DFT results

[rev-vdW-DF2] Hf2Zr2S7Se (space group #156), +1% uniaxial strain along [0001]: computed electronic band gap = 0.32 eV
[hybrid DFT (HSE06)] Cs2VI6 (space group #166): computed electronic band gap = 0.00 eV
[DFT (r2SCAN)] Ti3MnGa2C2 (space group #156): density of states at the Fermi energy = 0.56 per eV per atom
[DFT (r2SCAN)] Na2MgHf2S6 (space group #12): energy above the convex hull = 0.0 meV per atom, cohesion energy = 4.87 eV per atom, mass density = 4.31 g/cm3, heat of formation with spin-orbit effects included = -1.747 eV per atom
[r²SCAN+rVV10] Li2S (111) covered by TaAs2 (20-1) (remark: this method failed a lab check: work of separation): work of separation (WoS) = 0.39 J m-2
[r²SCAN+U] Tl2Mn2O7 (space group Fd-3m): F_vib(50 K) = 65 meV per atom, F_vib(100 K) = 63 meV per atom, F_vib(200 K) = 53 meV per atom, F_vib(298 K) = 35 meV per atom, F_vib(600 K) = -55 meV per atom, F_vib(1000 K) = -229 meV per atom
[r²SCAN+U+rVV10] FeOF3 (space group P-1): band-gap shift per unit pressure = 47.3 meV/GPa, computed volume deformation potential of the band gap a_V = -0.47 eV, computed direct-gap volume deformation potential a_V = -0.50 eV, d ln M/d ln V = 0.01, bulk modulus under hydrostatic loading = 9.9 GPa
[r²SCAN+rVV10] AuBr (001) covered by CdF2 (110): work of separation (WoS) = 0.281 J m-2, shortest interatomic distance across the interface = 2.89 Å, interface dipole = 0.204 eV
[r²SCAN+U+rVV10] Na2AgMnBr6 (space group P1): enthalpy of formation = -1.15 eV per atom
[Boltzmann equation in r²SCAN+U, with Ni's mass set to 6.9] inverse spinel nickel ferrite (space group #74), temperature: 300, mass of: Ni, mass: 6.9 (remark: without scattering by spins): b-axis κ_L at room temperature (r2SCAN+U, phonon BTE, one element's mass altered) = 29.39 W m⁻¹ K⁻¹, lattice thermal conductivity along the c axis at room temperature (BTE, r2SCAN+U, one element's mass altered) = 25.83 W m⁻¹ K⁻¹
[MACE-MPA-0 (machine-learned potential)] Cd4Zn3S6Se (space group #160), at 2 GPa: min. optical phonon freq. at Γ (imag. as negative) = 21.41 1/cm
[DFT (r2SCAN)] La6AgGa2 (space group #71): atomic volume = 31.6 A^3/atom
[HSE06 + SOC] ZrTi2N4 (space group Cmcm): intrinsic σ/τ along the a axis at room temperature = 9.9 ×10¹⁸ per Ω m s, intrinsic σ/τ along the a axis at 600 K = 12 ×10¹⁸ per Ω m s, intrinsic σ/τ along the a axis at 900 K = 15 ×10¹⁸ per Ω m s, undoped electrical conductivity over relaxation time along the b axis at room temperature = 5.2 ×10¹⁸ per Ω m s, undoped electrical conductivity over relaxation time along the b axis at 600 K = 6.7 ×10¹⁸ per Ω m s, undoped electrical conductivity over relaxation time along the b axis at 900 K = 8.9 ×10¹⁸ per Ω m s
[r²SCAN + SOC] Hg2TeO3 (mercury(I) tellurite) (space group #28), p-type conduction: absolute Seebeck coefficient S(T = 900 K) at doping level N = 1e+18 cm⁻³ = 648 μV/K, absolute Seebeck coefficient S(T = 900 K) at doping level N = 1e+19 cm⁻³ = 451 μV/K, absolute Seebeck coefficient S(T = 900 K) at doping level N = 1e+20 cm⁻³ = 257 μV/K, absolute Seebeck coefficient S(T = 900 K) at doping level N = 1e+21 cm⁻³ = 97 μV/K
[r²SCAN+rVV10] AgRe2O8 (space group #2): shortest Re–O bond length = 1.70 Å, shortest Ag–O bond length = 2.11 Å
[DFT-PBEsol] MgPbP2 (space group #122): computed electronic band gap = 0.42 eV
[GW (G0W0 from r²SCAN)] wolframite nickel tungstate: computed min. direct gap = 3.55 eV, computed band gap with SOC = 3.44 eV, QP weight at the VBM = 0.68, quasiparticle renormalization factor Z at the CBM = 0.72; vs measured: band gap = 3.0 eV (monoclinic wolframite, powder, 300 K, optical absorption); NiWO4 (P2/c): smallest direct gap = 3.0 eV (nanostructure, UV-Vis-NIR absorbance)
[DFT-PBEsol] Ra2LaRuO6 (space group Fm-3m) (remark: not the ground state): total magnetic moment per atom = 0.30 μB/atom
[r²SCAN+rVV10] claudetite (As2O3) (space group P21/c): shear modulus G = 16 GPa, Young's modulus = 38 GPa; vs measured: As2O3 (amorphous): shear modulus = 4.5 GPa, Young's modulus = 11.9 GPa
[DFT (r2SCAN)] TmRuB2 (space group Pnma), (100) surface, ending in Ru over 2 B: shift of the outer Ru atoms toward the vacuum, relative to the slab midplane = -0.16 Å
[DFT (r2SCAN)] Sc4MgPdZn2 (space group #166): intensity reflection coefficient at 450 nm = 47 %, intensity reflection coefficient at 550 nm = 52 %, intensity reflection coefficient at 633 nm = 51 %, intensity reflection coefficient at 650 nm = 51 %
[DFT (r2SCAN)] TaNbGe (space group #69), +1% uniaxial strain along [001]: maximum distance from Ta to its first-shell neighbors = 3.329 Å, mean strain normal to the load axis = -0.295 %
[DFT (LDA)] L12 FePd3, spins alternating (111) planes: total magnetic moment per atom = 0.00 μB/atom; vs measured: FePd3 (Cu3Au type (L1_2), Pm-3m): saturation moment per atom = 0.975 μB
[DFT (r2SCAN)] Mg2Cr5C3 (space group #11): enthalpy of formation = 0.06 eV per atom
[DFT (r2SCAN)] InIrO4 (space group #13), at 600 K: phonon frequency below which 50% of the heat is carried = 68 1/cm, phonon frequency below which 90% of the heat is carried = 172 1/cm
[r²SCAN+rVV10] La4Au3Sb8 (space group P-4m2): number of 5s electrons per antimony atom in filled states = 1.6, DOS-weighted average of E − E_F over occupied Sb 5s states = -9.14 eV, number of 5p electrons per antimony atom in filled states = 3.5, DOS-weighted average of E − E_F over occupied Sb 5p states = -2.50 eV
[DFT (r2SCAN)] La3PdPt2 (space group #167): plasma frequency ω_p = 3.80 eV, √⟨v_F²⟩ = 4.98 ×10⁵ m/s, ρλ = 18.0 ×10⁻¹⁶ Ω m², min. plasma freq. = 3.26 eV, maximum Drude plasma frequency = 4.69 eV, figure of merit ρλ along the optimal transport axis = 12.2 ×10⁻¹⁶ Ω m²
[DFT (r2SCAN)] BiPtSe (space group #198): stiffness matrix element C11 = 157 GPa, stiffness matrix element C12 = 72.5 GPa, stiffness matrix element C44 = 31.7 GPa
[HSE12] N2Te3O2 (space group #15): computed electronic band gap = 0.00 eV
[r²SCAN+U+rVV10] RbLiCoCl4 (space group #11): energy above the convex hull = 51 meV per atom, mass density = 2.81 g/cm3
[DFT-PBEsol] IrB (iridium monoboride) (space group #129): phonon resistivity ρ_ph perpendicular to c at room temperature = 11.84 μΩ-cm, c-axis electron-phonon resistivity at room temperature = 29.77 μΩ-cm, electron-phonon coupling strength λ = 0.340, electron mean free path λ (300 K) = 8.248 nm
[rigid-ion Morse (force field)] BaFe4O7 (space group #176), +2.25% uniaxial strain along [1-100] (remark: not the ground state): strain energy per atom = 2.737 meV per atom, uniaxial stress (+ tensile, − compressive) = 2.994 GPa